PBEsol+DMFT at 600 K with a fixed double counting gives Nb4V2Si5 (Ibam) a magnetic-ion character at the poorer band edge in DMFT, set to 0 if gapless or if a wide band determines the gap of 0.00 % and an electronic heat capacity coefficient by DMFT of 19.1 mJ/(mol K²).
r²SCAN+rVV10 predicts that In2SbSe (P4/mmm) has an energy above the convex hull of 65 meV/atom, a cohesion energy of 3.06 eV per atom, an electronic DOS g(E$_F$) of 0.29 per eV per atom, a γ$_{bare}$ of 2.76 mJ/(mol K²), a ρ of 6.85 g/cc and a ΔH$_f$ (incl. SOC) of -0.362 eV per atom.
r2SCAN gives HfVP (Pnma) a lattice vibrational entropy at 50 K of 4.2 J/(mol K), a lattice vibrational entropy at 100 K of 18.6 J/(mol K), a lattice vibrational entropy at 200 K of 49.8 J/(mol K), a lattice vibrational entropy at 298 K of 74.4 J/(mol K), a lattice vibrational entropy at 600 K of 123.0 J/(mol K) and a lattice vibrational entropy at 1000 K of 160.5 J/(mol K).
r2SCAN gives amorphous Ta51Ti49 (remark: a learned potential made the glass; some cells are partly ordered) a phonon entropy at 300 K of 4.43 k_B per atom and a zero-point vibrational energy of 28.2 meV/atom.
PBEsol+DMFT predicts that orthorhombic ZnNi$_5$ (Cmmm, No. 65) (+3% strain along [100], no Poisson relaxation) has an electronic specific heat coefficient of 71.46 mJ/(mol K²).
r²SCAN+rVV10 predicts that In-Al-Zn-O glass (cation ratio In:Al:Zn = 59:32:9) (remark: a learned potential made the glass) has a phonon entropy at 300 K of 2.38 k_B per atom and a zero-point vibrational energy of 69.7 meV/atom.
PBEsol+DMFT predicts that tetragonal LaMoN$_2$ (P4/mmm, No. 123) has an electronic specific heat coefficient of 3.568 mJ/(mol K²).
r2SCAN predicts that rhombohedral WMnFe (R$\bar{3}$m, No. 166) has an energy above the convex hull of 142 meV/atom, a cohesion energy of 5.15 eV per atom, an electronic DOS g(E$_F$) of 0.77 per eV per atom, a γ$_{bare}$ of 5.43 mJ/(mol K²), a ρ of 12.83 g/cc and a ΔH$_f$ (incl. SOC) of 0.149 eV per atom.
r2SCAN predicts that tetragonal Sr$_2$ScRh$_4$Sn$_3$ (P$\bar{4}$m2, No. 115) has an energy above the convex hull of 47 meV/atom, a cohesion energy of 4.66 eV per atom, an electronic DOS g(E$_F$) of 0.46 per eV per atom, a γ$_{bare}$ of 10.8 mJ/(mol K²), a ρ of 7.43 g/cc and a ΔH$_f$ (incl. SOC) of -0.744 eV per atom.
r2SCAN predicts that hexagonal Ca$_3$RhIn$_3$Ge$_2$ (P$\bar{6}$2m, No. 189) has an energy above the convex hull of 43 meV/atom, a cohesion energy of 3.62 eV per atom, an electronic DOS g(E$_F$) of 0.63 per eV per atom, a γ$_{bare}$ of 13.23 mJ/(mol K²) and a ρ of 5.78 g/cc.
r2SCAN gives monoclinic Y$_6$SiAs$_2$Se$_3$ (C2/m, No. 12) an energy above the convex hull of 6 meV/atom, a cohesion energy of 5.41 eV per atom, an electronic DOS g(E$_F$) of 0.28 per eV per atom, a γ$_{bare}$ of 8.0 mJ/(mol K²) and a ρ of 5.35 g/cc.
r2SCAN predicts that rhombohedral Ti$_2$Cr$_3$Mn (R$\bar{3}$m, No. 166) has an energy above the convex hull of 86 meV/atom, a cohesion energy of 3.80 eV per atom, an electronic DOS g(E$_F$) of 0.43 per eV per atom, a γ$_{bare}$ of 6.06 mJ/(mol K²) and a ρ of 6.46 g/cc.
r²SCAN+rVV10 predicts that Sr4SeS3 (C2/m) has a lattice vibrational entropy at 50 K of 27.2 J/(mol K), a lattice vibrational entropy at 100 K of 96.0 J/(mol K), a lattice vibrational entropy at 200 K of 207.2 J/(mol K), a lattice vibrational entropy at 298 K of 280.8 J/(mol K), a lattice vibrational entropy at 600 K of 416.8 J/(mol K) and a lattice vibrational entropy at 1000 K of 518.4 J/(mol K).
r2SCAN gives tetragonal Nd$_5$Ir$_3$ (P4/ncc, No. 130) (remark: 4f levels left out) an energy above the convex hull of 0.0 meV/atom, an electronic DOS g(E$_F$) of 0.71 per eV per atom, a γ$_{bare}$ of 13.52 mJ/(mol K²), a ρ of 10.42 g/cc and a ΔH$_f$ (incl. SOC) of -0.704 eV per atom. As measured, it has a formation enthalpy of -478 kJ/mol, or -0.619 eV per atom (by direct synthesis calorimetry).
PBEsol+DMFT predicts that Ir3NiGa2 (P-3m1) has an electronic specific heat coefficient of 14.640 mJ/(mol K²).
r2SCAN predicts that Ba2Mg4ZnIn3 (P-4m2) has an energy above the convex hull of 68 meV/atom, a cohesion energy of 2.26 eV per atom, an electronic DOS g(E$_F$) of 0.64 per eV per atom, a γ$_{bare}$ of 15.1 mJ/(mol K²) and a ρ of 4.44 g/cc.
r2SCAN gives rhombohedral Ca$_3$Ag$_7$Al$_2$ (R$\bar{3}$m, No. 166) an energy above the convex hull of 28 meV/atom, a cohesion energy of 3.04 eV per atom, an electronic DOS g(E$_F$) of 0.40 per eV per atom, a γ$_{bare}$ of 11.3 mJ/(mol K²) and a ρ of 6.19 g/cc.
r²SCAN+rVV10 gives germanium-tellurium-selenium glass (48 at.% Ge, 29 at.% Te and 23 at.% Se) (remark: a learned potential made the glass) a phonon entropy at 300 K of 5.23 k_B per atom and a zero-point vibrational energy of 22.9 meV/atom.
r2SCAN predicts that hexagonal Y$_3$Mg$_3$ZnAl$_2$ (P$\bar{6}$2m, No. 189) has an energy above the convex hull of 0.0 meV/atom, a cohesion energy of 3.27 eV per atom, an electronic DOS g(E$_F$) of 0.47 per eV per atom, a γ$_{bare}$ of 9.90 mJ/(mol K²) and a ρ of 3.64 g/cc.
PBEsol gives orthorhombic TaW (Cmme, No. 67) a min. optical phonon freq. at Γ (imag. as negative) of 92.36 cm-1, a direction-averaged CLTE at 300 K of 5.224 10⁻⁶/K, an average Grüneisen parameter at 300 K of 1.680, a heat capacity at constant pressure (300 K) of 49.02 J/(mol K) and an entropy at 298.15 K of 70.08 J/(mol K).
r²SCAN+rVV10, quasi-harmonic to first order, at constant pressure, with the electrons' part, if any predicts that monoclinic NbTe$_2$ has a C$_p$(300 K) from r2SCAN of 73.5 J/(mol K).
r2SCAN predicts that tetragonal TiTaIr$_2$ (P4/mmm, No. 123) has an energy above the convex hull of 7 meV/atom, a cohesion energy of 7.53 eV per atom, an electronic DOS g(E$_F$) of 0.49 per eV per atom, a γ$_{bare}$ of 4.60 mJ/(mol K²), a ρ of 16.62 g/cc and a ΔH$_f$ (incl. SOC) of -0.804 eV per atom.
r2SCAN gives tetragonal Ti$_4$MnIr (P4/mmm, No. 123) an energy above the convex hull of 69 meV/atom, a cohesion energy of 5.23 eV per atom, an electronic DOS g(E$_F$) of 0.96 per eV per atom, a γ$_{bare}$ of 13.56 mJ/(mol K²), a ρ of 8.07 g/cc and a ΔH$_f$ (incl. SOC) of -0.383 eV per atom.
r2SCAN gives Ca2Rh5Ga2Ge (P4/mbm) an energy above the convex hull of 63 meV/atom, a cohesion energy of 4.74 eV per atom, an electronic DOS g(E$_F$) of 0.24 per eV per atom, a γ$_{bare}$ of 5.8 mJ/(mol K²) and a ρ of 8.24 g/cc.